r²SCAN+rVV10, from the optical spectrum gives hexagonal Cs6SiS4 (space group P6_3mc, hexagonal) an intraband plasma frequency of 1.15 eV.
r²SCAN gives L12 TaRh3 ([110] axis strained uniaxially by -1.2%) an average volume per atom of 14 Å³/atom. Experimentally, unstrained TaRh3 (Pm-3m) has a volume of 14.38 Å³/atom (diffraction).
PBE0 predicts that the Ge-vacancy pair (Ge(La)–V(O)) in A-La2O3 has a complex binding energy (Ge(La)• + V(O)•• ⇌ (Ge(La)-V(O))•••, positive = bound) of 0.41 eV, a complex binding energy (Ge(La)′ + V(O)•• ⇌ (Ge(La)-V(O))•, positive = bound) of 1.47 eV, a complex binding energy (Ge(La)′ + V(O)× ⇌ (Ge(La)-V(O))′, positive = bound) of 1.10 eV and a complex binding energy (Ge(La)′′′ + V(O)× ⇌ (Ge(La)-V(O))′′′, positive = bound) of 1.50 eV.
r²SCAN+rVV10 gives monoclinic Y3RuI3 (space group P2_1/m, monoclinic) a shear modulus of 19.0 GPa, a Young's modulus of elasticity of 47.3 GPa, a Poisson's ratio (μ) of 0.24, a density of 5.63 g cm⁻³, a bulk modulus of elasticity of 29.8 GPa and a universal elastic anisotropy (AU) of 0.23.
r²SCAN+U gives triclinic BaCr2PaO8 (space group P-1, triclinic) an effective density of states for holes at T = 300 K of 2.5e+20 cm⁻³, a ΔE to next VB (same spin) of 0.01 eV and a magnitude of the VBM offset between spin channels of 2.10 eV.
MACE-MPA-0 (machine-learned potential) gives CaCdAg4 (space group F-43m) an enthalpy of formation of -0.2 eV/atom.
r²SCAN gives tetragonal AgCuHgSiSe4 (space group I-4, tetragonal) a lowest zone-center optical phonon frequency (negative if imaginary) of 24.39 cm⁻¹, a direction-averaged lattice contribution to the thermal conductivity at 300 K of 0.717 W/(m·K), a phonon thermal conductivity along the c-axis at 300 K of 0.606 W/(m·K) and an isotropic average of the lattice thermal conductivity tensor at 300 K in the absence of isotopic disorder of 0.720 W/(m·K).
r²SCAN+rVV10 predicts that monolayer WSi2N4 on NiTe2 has a work of separation without relaxation of 0.286 J/m², an interface distance d of 3.55 Å, a contact work function of 4.67 eV and a vacuum level change (sheet-covered minus bare surface) of -0.234 eV.
HSE06 gives a ZnSnAs2(100) [I-42d]/ZnSnP2(100) [I-42d] heterostructure, fit 2 (remark: not checked against measurements) a barrier height for holes going from the film to the substrate of 0.45 eV and a barrier height for electrons going from the substrate to the film of -0.61 eV.
r²SCAN gives orthorhombic Bi3TeO7 (space group C222_1, orthorhombic) a density of states at the Fermi energy including spin-orbit interaction of 0.14 per eV per atom.
r²SCAN gives tetragonal La2ScRh3Ge4 (space group P-4m2, tetragonal) a magnitude of CQ(Sc) of 7.19 MHz and a highest nuclear quadrupole resonance frequency of scandium of 1.54 MHz.
r²SCAN with HSE06 band edges predicts that H at an interstitial site (H(i)) in orthorhombic BaLa2O4 (space group Pnma, orthorhombic) (at the allowed chemical potentials that minimize its formation energy) (remark: further charges may be stable) has a defect formation energy at mid-gap of 0.32 eV.
r²SCAN predicts that orthorhombic NaCuSc2Se4 (space group Cmcm, orthorhombic) has an average net Bader charge per Na atom of 0.87 e, an average net Bader charge per Cu atom of 0.33 e, an average net Bader charge per Sc atom of 1.80 e and an average net Bader charge per Se atom of -1.20 e.
r²SCAN gives monoclinic CuZn2F6 (space group P2_1/c, monoclinic) an E_hull of 43 meV/atom, a cohesive energy Ec of 3.64 eV/atom and a density of 4.69 g cm⁻³.
r²SCAN+rVV10 predicts that Bi4SnSe7 (space group P-3m1) (at 300 K) has an a-axis lattice thermal conductivity of 1.7 W/(m·K) and a lattice thermal conductivity along the b axis of 1.7 W/(m·K).
HSE06+SOC predicts that rhombohedral Ag3AsO4 (space group R3c, rhombohedral) has an intrinsic σ/τ at 900 K of 0.0023 ×10¹⁸ per Ω m s.
HSE06, on the structure from r²SCAN+U gives triclinic Ca8Cr3RhV4O24 (space group P-1, triclinic) a high-frequency dielectric constant ε∞ of 6.47.
r²SCAN+rVV10 predicts that a self-trapped electron in Cd3BeSe4 (space group P-43m) (remark: no self-trapped carrier was found) has a self-trapping energy of 0.00 eV.
r²SCAN gives orthorhombic Zr2Rh5In (space group Pbam, orthorhombic) a Drude plasma energy ħΩ_p of 3.18 eV, an RMS Fermi velocity of 3.30 ×10⁵ m/s, a ρλ of 17.8 ×10⁻¹⁶ Ω m², a minimum plasma frequency of 2.80 eV, a plasma frequency along the direction where it is highest of 3.60 eV and a ρλ along the most favorable axis of 14.1 ×10⁻¹⁶ Ω m².
LDA predicts that a sheet of ZrS2 has an E_vac − E_VBM of 6.5 eV.
HSE06 gives orthorhombic MgZn2Te3 (space group Cmc2_1, orthorhombic) a computed minimum direct band gap of 2.61 eV.
LDA gives cubic TiNi2 (space group Fd-3m, cubic) ([001] axis strained uniaxially by -1.6%) a N(E) within ~0.2 eV of EF of 1.323 states/eV per atom, a strain energy of 2.021 meV/atom and a uniaxial normal stress (compression negative) of -3.502 GPa.
HSE06+SOC predicts that In0.0625Ga0.9375P/GaP0.5Sb0.5 on GaAs(001) has a barrier height for electrons going from the first layer to the second layer of 0.264 eV, a barrier height for holes going from the first layer to the second layer of -0.682 eV, a computed band gap of the first layer of 1.67 eV and a computed band gap of the second layer of 1.25 eV.
r²SCAN with HSE06 band edges gives Tm-site Eu (Eu(Tm)) in double perovskite Ba2TmNbO6 (at the allowed chemical potentials that minimize its formation energy) a defect formation energy at mid-gap of 0.13 eV.
r²SCAN predicts that TiCoGe (space group P-62m) (remark: has imaginary modes) has a frequency of the most unstable phonon mode of -24 cm⁻¹ and a maximum phonon frequency of 333 cm⁻¹.
r²SCAN predicts that tetragonal Mn2Ni2PdCu (space group P4/mmm, tetragonal) has a N(E) within ~0.4 eV of EF of 0.406 states/eV per atom, a spin polarisation of the electronic states near the Fermi level of -25.06 %, a maximum atom-resolved spin moment of 3.918 Bohr magnetons and an energy relative to the I4/mmm ordering with 67% unlike pairs of -7.341 meV/atom.
r²SCAN gives monoclinic NaLiBe2F6 (space group C2/c, monoclinic) an average electron effective mass of 0.67 m0.
r²SCAN gives tetragonal La2Ni4InSn3 (space group P-4m2, tetragonal) a Sn 5p partial density of states at the Fermi level per eV per Sn atom of 0.46.
r²SCAN gives monoclinic Ba3ZnGe3 (space group C2/m, monoclinic) an electron occupation of the 4p subshell per germanium atom of 3.7 and a centroid of the occupied Ge 4p PDOS (EF = 0) of -2.09 eV.
r²SCAN predicts that Mg3Hg2Se5 (space group I-4m2) has a computed VBM–CBM gap of 1.0 eV.
r²SCAN predicts that tetragonal Sr2Pd4AgGa3 (space group P-4m2, tetragonal) has a volume-normalised absorption cross-section of a small spherical particle in water over 400–700 nm of 31 μm²/μm³ and a volume-normalised absorption cross-section of a small spherical particle in water over 700–1350 nm of 4.5 μm²/μm³.
r²SCAN predicts that hexagonal Cu3Al (space group P6_3/mmc, hexagonal) has an average net Bader charge per Cu atom of -0.54 e and an average net Bader charge per Al atom of 1.62 e.